Crystal & Symmetry & Case & Functional & Result & experimental value \\
\hline
Be$_3$Al$_2$Si$_6$O$_{18}$ beryl & - & - & r2SCAN+D4 & lattice constant a 9.202 Å; lattice constant c 9.197 Å & a = 9.21, c = 9.17 Å (beryl) \\
RaSr$_2$S$_3$ & P-3m1 & - & HSE & lattice constant a 4.391 Å; lattice constant c 10.83 Å; density 4.569 g/cm³; mean distance to the nearest neighbour 3.084 Å; mean distance from Ra to its 6 nearest neighbours 3.233 Å & - \\
ZrSc2Pt3Pd3In3 & Imm2 & - & r²SCAN & lattice constant a 4.638 Å; lattice constant b 13.92 Å; lattice constant c 6.552 Å; density 11.23 g/cm³; mean distance to the nearest neighbour 2.823 Å; shortest distance from Pt to its first shell of neighbours 2.813 Å & - \\
Cs$_5$Nb$_2$S$_4$Cl$_9$ & Immm & tungsten substituting for niobium, 1-in-4 replacement & HSE & lattice constant a 7.433 Å; lattice constant b 10.46 Å; lattice constant c 16.52 Å; mean distance from the doped site to its 9 nearest neighbours 2.528 Å; change in volume per atom -0.600 % & - \\
TlSiS$_3$ & P-31m & +0.5% (0001) biaxial strain & r2SCAN+D3(BJ) & lattice constant a 6.353 Å; lattice constant c 6.532 Å; density 4.781 g/cm³; mean distance to the nearest neighbour 2.257 Å; shortest distance from Si to its first shell of neighbours 2.129 Å; longest distance from Si to its first shell of neighbours 2.297 Å & - \\
La2Pd3PtAgGa3 & Cm & -2% biaxial strain in the (001) plane & GGA-PBEsol & lattice constant a 8.011 Å; lattice constant b 8.072 Å; lattice constant c 12.41 Å; density 9.702 g/cm³; mean distance to the nearest neighbour 2.655 Å; shortest distance from Pt to its first shell of neighbours 2.498 Å & - \\
alpha-V2O5 & Pmmn & - & vdW-DF3-opt2 & lattice constant a 3.544 Å; lattice constant b 11.631 Å; lattice constant c 4.280 Å & a = 11.512, b = 4.371, c = 3.564 Å (alpha, orthorhombic layered, Pmnm setting, X-ray diffraction, on the paper's own axes) \\
Cs2ZnSi & Cmcm & -1% biaxial strain in the (001) plane & HSE & lattice constant a 11.54 Å; lattice constant b 7.920 Å; lattice constant c 6.730 Å; density 3.880 g/cm³; mean distance to the nearest neighbour 3.071 Å; shortest distance from Cs to its first shell of neighbours 3.769 Å & - \\
Y3Te2Se & P-3m1 & - & GGA-PBEsol & lattice constant a 4.188 Å; lattice constant c 10.42 Å; density 6.305 g/cm³; mean distance to the nearest neighbour 2.938 Å & - \\
SiS$_2$ (silicon disulfide) & I-42d & 6 GPa & HSE & lattice constant a 5.096 Å; lattice constant c 8.867 Å; density 2.660 g/cm³; mean distance to the nearest neighbour 2.111 Å & SiS2 (I-42d) at ambient pressure: a = 5.42, c = 8.718 Å (X-ray diffraction); SiS2 (Ibam) at ambient pressure: density 2.02 g/cm³ (298 K) \\
Cr$_3$GeC & Cmcm & gallium substituting for germanium, 1-in-6 replacement & GGA-PBEsol & lattice constant a 2.837 Å; lattice constant b 10.10 Å; lattice constant c 7.590 Å; mean distance from the doped site to its 8 nearest neighbours 2.540 Å; change in volume per atom 0.076 % & - \\
Zr$_4$SnC$_2$Sb & P-6m2 & - & GGA-PBEsol & lattice constant a 3.372 Å; lattice constant c 14.25 Å; density 7.448 g/cm³; mean distance to the nearest neighbour 2.486 Å & - \\